DFT results

double perovskite Ba2YbTaO6 / DFT-r2SCAN / net magnetic moment μ 0.1 μB/atom
tetragonal VCr2 in I4/mmm, (001) facet, slab thickness = 8.6 Å / DFT (LDA) / net magnetic moment μ 0.6 μB/atom
triclinic CsLi2OsBr8 in P-1 / r²SCAN+rVV10 / net magnetic moment μ 0.0 μB/atom
spinel ZnCr2Se4 / rev-vdW-DF2 / net magnetic moment μ 0.9 μB/atom; vs lab value: saturation moment per atom 0.8571 μB (spinel, 2 K, magnetisation)
monoclinic YSbSe3 in P2_1/m / r²SCAN+rVV10 / net magnetic moment μ 0.0 μB/atom
Cr3Au5 in Cmmm, at 2 GPa / DFT-PBEsol (remark: not the ground state) / net magnetic moment μ 1.5 μB/atom
tetragonal Co4Rh in I4/m / DFT-r2SCAN / net magnetic moment μ 1.8 μB/atom
L12 FePt3 in Pm-3m, +0.8% uniaxial strain along [111] / DFT-PBEsol (remark: not the ground state) / net magnetic moment μ 1.1 μB/atom; vs lab value: unstrained FePt3 (disordered, Fm-3m): saturation moment per atom 1 μB (disordered by plastic deformation, 24.9 at.% Fe)
La3BiAs in Pnma / r²SCAN+rVV10 / net magnetic moment μ 0.2 μB/atom
tetragonal Zr4Cr in I4/m / DFT-r2SCAN / net magnetic moment μ 0.0 μB/atom
marokite (CaMn2O4) / BLYP (remark: in its own antiferromagnetic order) / net magnetic moment μ 0.0 μB/atom
monoclinic HfTaCP in Pm / DFT-r2SCAN / net magnetic moment μ 0.0 μB/atom
orthorhombic Ag2GeO4 in Fddd / DFT-r2SCAN / net magnetic moment μ 0.0 μB/atom
Tl2NpI2Br4 in C2/m / r²SCAN+U / net magnetic moment μ 0.3 μB/atom
orthorhombic ThTc2O6 in Pnma / DFT-r2SCAN / net magnetic moment μ 0.0 μB/atom
monoclinic InCrCl6 in C2 / r²SCAN+U+rVV10 / net magnetic moment μ 0.0 μB/atom